First-principles data

| Crystal | Space group | System | observed | Theory | Remark | Bulk modulus [GPa] |
|---|---|---|---|---|---|---|
| MgGeN$_{2}$ | P3m1, no. 156 | +3% (0001) biaxial strain | - | DFT-PBEsol | - | 113 |
| CuTaW$_{2}$ | P4mm, no. 99 | - | - | EAM (force field) | doubtful: it relaxed to a cell whose proportions differ from the given one's by over 8% | 208 |
| Heusler ZrNi$_{2}$In | Fm-3m, no. 225 | - | - | DFT-PBEsol | - | 157 |
| MoP | P-6m2 | at 2 GPa | MoP (WC-type hexagonal, P-6m2): bulk modulus 213 GPa (powder, 300 K, high-pressure synchrotron XRD) | PET-OMAD-S (machine-learned potential) | - | 228 |
| YGaN$_{2}$ | P3m1, no. 156 | - | - | DFT-PBEsol | - | 129 |
| ordered Sn$_{0.5}$Si$_{0.5}$C | P-4m2, no. 115 | - | - | PET-OMAD-S (machine-learned potential) | - | 170 |
| HfNiSi | F-43m | - | - | DFT-r2SCAN | - | 167 |
| D022 TiAl$_{3}$ | - | - | bulk modulus 105.6 GPa (tI8, polycrystal, average of single-crystal constants) | PET-OMat-S (machine-learned potential) | - | 100 |